Task: estimate the hybrid DFT (HSE06) result for MnFe₃Sn₂(PO₄)₆ (R3).
Answer: calculated bandgap energy 1.2 eV

Q: What does evGW0@r2SCAN give for Mg2PbZnTe4 (Pm) (+0.5% uniaxial strain along [100])?
A: The calculated bandgap energy is 1.4 eV.

Task: estimate the hybrid DFT (HSE06) result for BeCd2ZnSe4 (R3m).
Answer: calculated bandgap energy 1.9 eV

Task: estimate the HSEsol result for Zn₃InAl intermetallic (P6₃mc).
Answer: calculated bandgap energy 0.0 eV

Q: What does hybrid DFT (HSE06) give for LaTlSe2 (P63/mmc)?
A: The calculated bandgap energy is 2.3 eV.

Task: estimate the hybrid DFT (HSE06) result for BaAl4Se7 (Pc).
Answer: calculated bandgap energy 3.5 eV

Task: estimate the r2SCAN0 result for GeSi₂ (P-3m1) (+1.2% equibiaxial strain in (0001)).
Answer: calculated bandgap energy 1.5 eV

Task: estimate the hybrid DFT (HSE06) result for ZnCoO₃ (zinc cobalt oxide) (P-1).
Answer: calculated bandgap energy 2.4 eV

Task: estimate the hybrid DFT (HSE06) result for Ba₃In₂WO₉ (barium indium tungsten oxide) (P-3m1).
Answer: calculated bandgap energy 3.9 eV

Task: estimate the DFT (r2SCAN) result for Rb₈Ga₅H₁₅ (rubidium gallium hydride) (Fd-3).
Answer: calculated bandgap energy 3.2 eV

Q: What does GW (G0W0@r2SCAN) give for TlAuCdS₂ (thallium gold cadmium sulfide) (P2/c) (at the lattice parameters of TlAgCdS₂)?
A: The calculated bandgap energy is 1.6 eV.

Task: estimate the hybrid DFT (HSE06) result for Ca₃WO₆ (calcium tungsten oxide) (C2/m).
Answer: calculated bandgap energy 4.6 eV
As measured, Ca3WO6 (P21/c) has a band gap of 3.6 eV (powder, diffuse reflectance).